Simulation summary

We ran PBEsol on In2GaAs2Sb [No. 1] (remark: doubtful: it relaxed to a cell whose proportions differ from the given one's by over 8%) and found that its atomic volume is 28.2 Å³ per atom.
When Ca2MgAg3 [No. 164] is calculated with r²SCAN, the atomic volume is 22.8 Å³ per atom.
We ran HSE06 on Ag3PSe4 [No. 215] and found that its atomic volume is 25.7 Å³ per atom.
We ran r²SCAN on AlB3N4 [No. 215] (-3% uniaxial strain parallel to [111]) and found that its atomic volume is 6.8 Å³ per atom.
We ran r2SCAN+rVV10 on O1-NiO2 [P-3m1] (-1.6% uniaxial strain along [1-100]) and found that its atomic volume is 9.5 Å³ per atom.
We ran r²SCAN on Laves phase CsBi2 [No. 227] and found that its atomic volume is 38.7 Å³ per atom.
When Cs2Pb2ICl5 [No. 38] is calculated with r2SCAN+rVV10, the atomic volume is 37.3 Å³ per atom.
We ran r²SCAN on K2AgAuH6 [No. 139] and found that its atomic volume is 14.3 Å³ per atom.
We ran r2SCAN+rVV10 on Mn2Sc2S5 [I-4] and found that its atomic volume is 20.9 Å³ per atom.
We ran PET-OMat-S+D3(BJ) (machine-learned potential) on orthorhombic Sb2Se3 [No. 62] ((100)-plane biaxial strain: -1%) and found that its atomic volume is 26.1 Å³ per atom. Experiment gives unstrained Sb2Se3 (Pnma) a volume of 26.92 Å³/atom (diffraction).
When KInO2 [R-3m] is calculated with HSE06+D3, the atomic volume is 14.0 Å³ per atom.
When Ba2CuSn3 [No. 69] is calculated with r²SCAN, the atomic volume is 32.8 Å³ per atom.
We ran HSE06 on ZnInGaSnN4 [No. 6] and found that its atomic volume is 13.4 Å³ per atom.
We ran PET-OMat-S (machine-learned potential) on MgMnCu4Zn2 [No. 123] and found that its atomic volume is 13.4 Å³ per atom.
We ran r²SCAN on La2Sc3Ge4 [No. 14] and found that its atomic volume is 23.0 Å³ per atom.
We ran r²SCAN on fluorite-type LuH2 [Fm-3m] and found that its atomic volume is 10.4 Å³ per atom. In the lab, it shows a volume of 10.62 Å³/atom (diffraction).
When LaAg2SnGe [No. 107] is calculated with r²SCAN, the atomic volume is 22.8 Å³ per atom.
We ran r2SCAN+U on BaSrCuO3 [No. 12] and found that its atomic volume is 15.7 Å³ per atom.
When Ni3RuB2 [No. 12] is calculated with r²SCAN, the atomic volume is 9.3 Å³ per atom.
When TiNbNi2Zn2 [No. 164] is calculated with rVV10, the atomic volume is 14.0 Å³ per atom.
When YAgSe2 [No. 113] is calculated with r²SCAN, the atomic volume is 24.6 Å³ per atom.
When AgZn11Ga17 [Cm] is calculated with r²SCAN, the atomic volume is 16.8 Å³ per atom.
We ran r²SCAN on ScSi2O6 [No. 2] and found that its atomic volume is 12.1 Å³ per atom.
When Ba4Zr3O10 [No. 139] is calculated with r²SCAN, the atomic volume is 15.7 Å³ per atom.